Simulation summary

Q: What does r²SCAN give for Pb2P2O7 (P-1)?
A: The theoretical smallest direct band-gap energy E_g,dir is 4.41 eV and the theoretical electronic band gap E_g with SOC included is 3.93 eV.

Task: estimate the HSE result for barium aluminum oxide (No. 40).
Answer: theoretical smallest direct band-gap energy E_g,dir 5.57 eV and theoretical electronic band gap E_g with SOC included 5.57 eV
Measurements on BaAl2O4 (P63) find an optical gap of 6.5 eV (roughly, at 10 K, by ultraviolet excitation spectroscopy, on a powder).

Task: estimate the HSE result for Mg5O(OH)8 (No. 164).
Answer: theoretical smallest direct band-gap energy E_g,dir 5.83 eV and theoretical electronic band gap E_g with SOC included 5.82 eV

Q: What does HSE give for thallium monochloride (No. 63)?
A: The theoretical smallest direct band-gap energy E_g,dir is 3.05 eV, the theoretical electronic band gap E_g with SOC included is 2.79 eV and the theoretical SOC-corrected minimum direct gap is 2.87 eV.
Experimentally, TlCl (CsCl structure, Pm-3m) has a smallest direct gap of 3.41 eV (4.2 K, X6+ to X6-). Experimentally, TlCl (cubic, Pm-3m) has a band gap of 3.2 eV.

Q: What does HSE give for Na2PtRh2O6 (No. 12)?
A: The theoretical smallest direct band-gap energy E_g,dir is 3.20 eV, the theoretical electronic band gap E_g with SOC included is 3.06 eV and the theoretical SOC-corrected minimum direct gap is 3.24 eV.

Task: estimate the HSE result for Cs2PbCo3F12 (P-1).
Answer: theoretical smallest direct band-gap energy E_g,dir 1.43 eV and theoretical electronic band gap E_g with SOC included 1.43 eV

Q: What does r²SCAN+U give for Ba2BiCoO5 (No. 28)?
A: The theoretical smallest direct band-gap energy E_g,dir is 1.56 eV.

Task: estimate the r²SCAN result for lanthanum fluoroselenide (No. 194).
Answer: theoretical smallest direct band-gap energy E_g,dir 2.14 eV
In experiments on LaSeF (P63/mmc), the band gap is 2.81 eV (powder, diffuse reflectance).

Task: estimate the HSE result for FeIn2PuO8 (Cmmm).
Answer: theoretical smallest direct band-gap energy E_g,dir 2.04 eV

Q: What does HSE give for Ba3Si2As4 (No. 15)?
A: The theoretical smallest direct band-gap energy E_g,dir is 1.45 eV and the theoretical electronic band gap E_g with SOC included is 1.35 eV.

Q: What does HSE give for K2AuBi (Cmcm)?
A: The theoretical smallest direct band-gap energy E_g,dir is 1.58 eV.

Task: estimate the HSE result for SrYCuTe3 (No. 62).
Answer: theoretical smallest direct band-gap energy E_g,dir 1.25 eV, theoretical electronic band gap E_g with SOC included 0.99 eV and theoretical SOC-corrected minimum direct gap 0.99 eV